Calculated properties

CsBa2SnS4Cl (I4/mcm, tetragonal) by r2SCAN+rVV10 => Cs-site V_zz -1.10 ×10²¹ V/m², quadrupole asymmetry parameter for cesium 0.00, Cs quadrupolar coupling constant C_Q (absolute value) 0.091 MHz, maximum cesium nuclear quadrupole resonance (NQR) frequency 0.019 MHz, Ba-site V_zz -1.44 ×10²¹ V/m², quadrupole asymmetry parameter for barium 0.66
ZrH2Te (R3m, rhombohedral) by r²SCAN => m_e* in the ab plane 0.34 m₀, effective mass of electrons along the crystallographic c axis 0.39 m₀
K2IrBr4F2 (C2/m, monoclinic) by r2SCAN+rVV10 => shortest Ir–F distance 1.96 Å, shortest Ir–Br distance 2.44 Å, shortest K–F distance 2.74 Å
Sr6Ag5Zn (Cmmm) by r²SCAN => (ρλ)_max (worst transport axis) 13.8 ×10⁻¹⁶ Ω m²
IrGe (101) with a molybdenum (100) overlayer by r2SCAN+rVV10 => work of separation (WoS) 4.33 J/m2, shortest film–substrate distance 2.49 Å, CPD -0.893 eV
PbSnP4N8 (Cm, monoclinic) by HSE => computed electronic band gap 3.83 eV
InGa5N5Sb (P3m1) by r²SCAN => density of states within about 0.4 eV of the Fermi energy 0.097 states/eV per atom
Ba3PoO6 (P21/c, monoclinic) by r²SCAN => hole mass along the b-axis 4.0 m₀, m_h* (10° from c*) 5.8 m₀, m_h at 10° to [100] 8.1 m₀
Pu(SO4)(TeO3) (P21/c, monoclinic) by r2SCAN+rVV10 => convex hull distance ΔE_hull 0.0 meV/atom, cohesive energy 4.97 eV per atom, calculated density 6.59 g cm⁻³, formation energy with SOC -2.055 eV per atom
AgSO3 (P21/m, monoclinic) by GGA-PBEsol => lowest zone-centre optic mode frequency (negative when imaginary) -421.5 cm-1, ⟨ε_∞⟩ 5.899, long-wavelength index of refraction (isotropic average) 2.429
Bi3(TeO6)(BO3) (P63), Te vacancy, in the growth that favours it most by r2SCAN with HSE06 band edges => E_f(q = -4, E_F = E_VBM) 12.98 eV, E_f(q = -6, E_F = E_VBM) 16.83 eV
K2CrCl5·H2O (Pnma, orthorhombic) by HSE => magnitude of the largest Cr magnetic moment within atomic spheres 2.53 Bohr magnetons
Sr2PdGa3Ge4 (P-4m2, tetragonal) by r²SCAN => reflectance (λ = 450 nm) 50 %, reflectance (λ = 550 nm) 56 %, reflectance (λ = 633 nm) 57 %, reflectance (λ = 650 nm) 56 %
NbVW2 (F-43m, cubic) by r²SCAN => interband contribution to ε_2 at 3 eV 20, interband contribution to ε_2 at 5 eV 21
BiRuO4 (P21/c, monoclinic) by r²SCAN => calculated density 8.21 g cm⁻³, E_hull (compound itself excluded from the hull) -19 meV/atom, cohesive energy 4.52 eV per atom
TaNbMoP3 (R3, rhombohedral) by HSE => computed electronic band gap 0.00 eV
Sc2MnCuSi4 (Amm2, orthorhombic) by GGA-PBEsol => density of states within about 0.2 eV of the Fermi energy 0.499 states/eV per atom
alpha-SnO (P4/nmm), -3% uniaxial strain along [110] by rVV10 => lowest zone-centre optic mode frequency (negative when imaginary) 107.3 cm-1
chalcopyrite ZnGeP2 (I-42d, tetragonal) by B3LYP (remark: without LO-TO splitting) => ω_max(Γ) 380 cm-1 [experiment: highest zone-centre phonon = 399 cm⁻¹ (optical phonon spectroscopy)]
LiPd6Ge (Fm-3m), (111) surface by r²SCAN => E_surf 1.23 J/m2
W2Pd9Cu (P4/mmm, tetragonal) by r²SCAN => atomic volume 14.7 Å^3/atom
Ti2WCu6 (P6/mmm, hexagonal), 4.5 GPa by EAM (force field) => atomic volume 13.4 Å^3/atom
InAl2As2Sb (Imm2, orthorhombic) by HSE => maximum zone-centre vibrational frequency of the computational cell 359.4 cm-1
NaAgPtCl6 (P312, trigonal) by SevenNet-0 (machine-learned potential) => atomic volume 25.4 Å^3/atom
CuBe2GaTe4 (I-4) by DD-r2SCANH with spin-orbit coupling => computed electronic band gap 1.45 eV
ZrPt7 (I4/mmm, tetragonal) by r²SCAN => real part of the relative permittivity at 633 nm -12, absorptive part ε_2 of the complex permittivity for 633 nm light 30
rhombohedral copper aluminum oxide (01-12)/orthorhombic barium titanate (100) by r2SCAN+rVV10 with HSE06 band edges => band offset VBM(film) − VBM(substrate) 2.26 eV, band offset CBM(film) − CBM(substrate) 2.24 eV
Sc5Pt (C2/m, monoclinic) by r²SCAN => formation energy from the elements -0.44 eV per atom
SrIn2Se4 (Fddd, orthorhombic), In vacancy, Wyckoff site 32h, x = 0.09, y = 0.0, z = 0.95 by r2SCAN+rVV10 with HSE06 band edges (remark: further charges may be stable) => N_unpaired (q = +1) 0.00, N_unpaired (q = -1) 0.00, N_unpaired (q = -2) 1, N_unpaired (q = -3) 0.00
YZr2NbO8(100) surface (I-42m, tetragonal) by r²SCAN => E_surf 1.61 J/m2
FePt3B2 (Fmm2, orthorhombic) by PET-OMat-S (machine-learned potential) => lowest zone-centre optic mode frequency (negative when imaginary) -92.78 cm-1
KNdS2 (10-14) with a zinc (0001) overlayer by r2SCAN+rVV10 => shortest film–substrate distance 2.40 Å, interface dipole 1.16 eV